Benchmark for cochromite (CoCr2O4)

Formation energy
- calculated, LAK: -2.266 eV/atom
- calculated, r2SCAN meta-GGA: -2.127 eV/atom
- calculated, vdW-DF2: -2.029 eV/atom
- calculated, DFT-LDA: -1.802 eV/atom
- calculated, DFT (PBEsol): -1.654 eV/atom
- calculated, rVV10: -1.85 eV/atom
- calculated, DFT (PBE): -1.653 eV/atom
- calculated, MS2: -2.048 eV/atom
- calculated, r2SCAN+rVV10: -2.166 eV/atom
- calculated, r2SCANh: -2.278 eV/atom
- calculated, HSE06 hybrid DFT: -2.196 eV/atom
- calculated, PBE0: -2.207 eV/atom
- calculated, HSEsol: -2.241 eV/atom
- calculated, optB88-vdW: -1.905 eV/atom
- expt.: -1432.2 kJ/mol, or -2.1205 eV/atom (formation enthalpy, spinel, 298 K)

Lattice constant a
- calculated, r2SCAN meta-GGA: 8.318 Å
- calculated, revPBE: 8.42 Å
- calculated, optB88-vdW: 8.32 Å
- calculated, rVV10: 8.381 Å
- calculated, BLYP: 8.449 Å
- calculated, rev-vdW-DF2: 8.29 Å
- calculated, DFT (PBE): 8.342 Å
- calculated, RPBE: 8.443 Å
- calculated, LAK: 8.409 Å
- calculated, DFT-LDA: 8.098 Å
- calculated, DFT (PBEsol): 8.232 Å
- calculated, PBE0: 8.328 Å
- calculated, HSE06 hybrid DFT: 8.329 Å
- calculated, AM05: 8.218 Å
- expt.: 8.32 Å (spinel)
- expt.: 8.332 Å (powder)

Thermal expansion at 300 K
- calculated, r2SCAN+U, quasi-harmonic to first order: 5 10⁻⁶/K
- calculated, r2SCAN+U: 5.1 10⁻⁶/K
- expt.: 7.4 10⁻⁶/K (298 to 1173 K, Setsys thermal analyser)
- expt.: 7.5 10⁻⁶/K (spinel, mean value)

Heat capacity at 300 K
- calculated, r2SCAN+U, quasi-harmonic to first order, at constant pressure, with the electrons' part, if any: 127.4 J/(K mol CoCr2O4)
- expt.: 157.22 J/(mol K) (heat capacity, 298 K)
- expt.: 130.1 J/(mol K) (heat capacity, powder, 298.15 K, DSC)

Bulk modulus
- calculated, r2SCAN meta-GGA: 201 GPa
- calculated, r2SCAN+U: 198 GPa
- calculated, r2SCAN+rVV10: 206 GPa
- calculated, HSE06 hybrid DFT: 201 GPa
- expt.: 209 GPa (powder, synchrotron XRD in diamond anvil cell)

Net moment
- calculated, B3LYP: 0.429 μB/atom
- calculated, HSE06 hybrid DFT: 0.429 μB/atom
- calculated, BEEF-vdW: 0.429 μB/atom
- calculated, rVV10: 0 μB/atom
- calculated, r2SCAN meta-GGA: 0.429 μB/atom
- calculated, r2SCAN+U: 0.429 μB/atom
- calculated, DFT (PBE): 0.429 μB/atom
- calculated, DFT-LDA: 0.425 μB/atom
- calculated, RPBE: 0.429 μB/atom
- calculated, r2SCAN0: 0.429 μB/atom
- calculated, r2SCAN+D4: 0.429 μB/atom
- calculated, vdW-DF3-opt2: 0 μB/atom
- calculated, DFT (PBEsol): 0.429 μB/atom
- calculated, PBE0: 0.429 μB/atom
- expt.: 0.01143 μB (saturation moment per atom, normal cubic spinel, single crystal, magnetometry)
- expt.: 0.0257 μB (saturation moment per atom, spinel)
- expt.: 0.0114 μB/atom (the net moment of a conical spiral, on a single crystal)